Within HSE06 + spin-orbit coupling, conduction-band electrons in LiS2Sb in C2/c is found to have a S at carrier concentration 1e+18 cm⁻³ and T = 300 K of -534 uV/K, a S at carrier concentration 1e+19 cm⁻³ and T = 300 K of -338 uV/K, a S at carrier concentration 1e+20 cm⁻³ and T = 300 K of -157 uV/K and a S at carrier concentration 1e+21 cm⁻³ and T = 300 K of -39 uV/K.
thallium uranium titanium sulfide (Tl3U3TiS8) in R-3m was studied in HSE06, where its calculated bandgap equals 0.00 eV.
B4O7Sr in Pmn2_1 was studied in r2SCAN, where its upper limit of the energy barrier to polarisation reversal equals 166 meV atom⁻¹, its upper limit on the depth of the polar energy well equals 98.7 meV atom⁻¹, its upper bound on the theoretical polarization switching field equals 442 MV/cm and its E_nonpolar − E_polar equals 166 meV atom⁻¹.
Within r2SCAN+rVV10, Sn4AsTe2Se in P2/m is found to have an E_form of -0.24 eV per atom.
Within PBEsol, Sr substituting for Ba in BaMgAg2In2 in C2/m (1 in 4) is found to have an average DOS within approximately ±0.4 eV of the Fermi level of 0.493 states/eV per atom.
lithium lead scandium oxide (LiPbScO4) in Imma was studied in r2SCAN, where its E_form equals -2.21 eV per atom.
Within HSE06, palladium scandium gallium oxide (Pd2Sc23Ga7O48) in P1 is found to have a mean atomic volume of 11.4 Å^3/atom.
Within r2SCAN+U+rVV10, cesium sodium cobalt chloride (CsNaCoCl4) in P2_1/m is found to have a mean atomic volume of 28.2 Å^3/atom.
lanthanum yttrium neptunium nitride (La3Y2NpN6) in C2/m was studied in r2SCAN, where its maximum spin moment within an atomic sphere equals 2.63 μB.
A Eu atom occupying a La lattice site (EuLa) in La2O7Zr2 pyrochlore (1 out of 8) was studied in PBEsol, where its substitution energy equals 1.52 eV.
zirconium aluminum carbide (Zr3AlC) in Pm-3m (at the lattice parameters of Ti3AlC) was studied in PBEsol, where its minimum optical phonon frequency ω_min at the Γ point (imaginary modes negative) equals 207.5 cm⁻¹.
scheelite-type PbWO4 in I41/a was studied in r2SCAN+U, where its shear modulus equals 26 GPa and its Young's modulus equals 71 GPa.
bismuth indium selenide (BiIn2Se4) in Imma was studied in r2SCAN+rVV10, where its vibrational Helmholtz free energy at 50 K equals 18 meV atom⁻¹, its vibrational Helmholtz free energy at 100 K equals 10 meV atom⁻¹, its vibrational Helmholtz free energy at 200 K equals -21 meV atom⁻¹, its vibrational Helmholtz free energy at 298 K equals -63 meV atom⁻¹, its vibrational Helmholtz free energy at 600 K equals -237 meV atom⁻¹ and its vibrational Helmholtz free energy at 1000 K equals -528 meV atom⁻¹.
spinel Al2HgS4 was studied in r2SCAN, where its formation energy relative to the convex hull equals 19 meV atom⁻¹, its cohesive energy E_c equals 3.75 eV per atom, its D_calc equals 4.63 g/cm³ and its DFT+SOC formation energy equals -0.976 eV per atom. In the lab, it shows a density of 4.68 g/cm³ (spinel, metastable high-pressure phase, X-ray density).
Within r2SCAN + spin-orbit coupling, copper magnesium chloride (Cu2Mg3Cl8) in C2/m is found to have a r2SCAN band gap with spin-orbit coupling of 3.24 eV.
Within r2SCAN+D3(BJ), zinc vanadium oxide (ZnV2O6) in Amm2 (at 8 gigapascals) (remark: without LO-TO splitting) is found to have a highest-frequency Γ mode without LO–TO splitting of 1084 cm⁻¹. Measurements on ZnV2O6 (C2/m) at ambient pressure find a highest zone-centre phonon of 914 cm⁻¹ (powder, Raman).
Within r2SCAN + spin-orbit coupling, aluminum americium selenide (Al2AmSe4) in Cccm is found to have a magnetic anisotropy constant K of 4.00 MJ/m³ and a magnetic anisotropy energy (MAE) of 4.5 meV per magnetic atom.
Conduction-band electrons in AlNO2Zn2 in Cmc2_1 was studied in r2SCAN + spin-orbit coupling, where its S at carrier concentration 1e+18 cm⁻³ and T = 300 K equals -329 uV/K, its S at carrier concentration 1e+19 cm⁻³ and T = 300 K equals -148 uV/K and its S at carrier concentration 1e+20 cm⁻³ and T = 300 K equals -41 uV/K.
Within r2SCAN+rVV10, the (010) surface plane of C4H6ClCuN10 in P2/c (Cl-terminated, with half a layer of H and 2 C beneath) is found to have an out-of-plane displacement of outer chlorine atoms (positive away from the slab centre) of 0.01 Å.
Within HSE06, FePd14Zn intermetallic in Amm2 is found to have a calculated bandgap of 0.00 eV.
Nb3Cr intermetallic in Immm was studied in SevenNet-l3i5 (machine-learned potential) (remark: doubtful: it relaxed to a cell whose proportions differ from the given one's by over 8%), where its mean atomic volume equals 16.9 Å^3/atom.
ordered MgS0.5Se0.5 in R-3m (biaxially strained by +0.5% in the (0001) plane) was studied in evGW0@r2SCAN, where its calculated min. direct gap equals 4.456 eV.
Within r2SCAN+rVV10, francium silver hafnium selenide (Fr2Ag2HfSe4) in C222 is found to have a mean Bader charge on francium atoms of 0.80 e, a mean Bader charge on silver atoms of 0.21 e, a mean Bader charge on hafnium atoms of 1.91 e and a mean Bader charge on selenium atoms of -0.98 e.
The Zr–Cl complex (ZrAl–ClO) in sapphire (Al2O3) was studied in PBE0 (remark: Cl_O–Zr_Al(-2) has rearranged away from the named sites; the host may rearrange around Cl_O–Zr_Al(-2); the host may rearrange around Cl_O(-1)), where its binding energy E_b (Cl_O^{-} + Zr_Al^{-} ⇌ (Cl_O-Zr_Al)^{2-}, positive means attraction) equals 1.29 eV.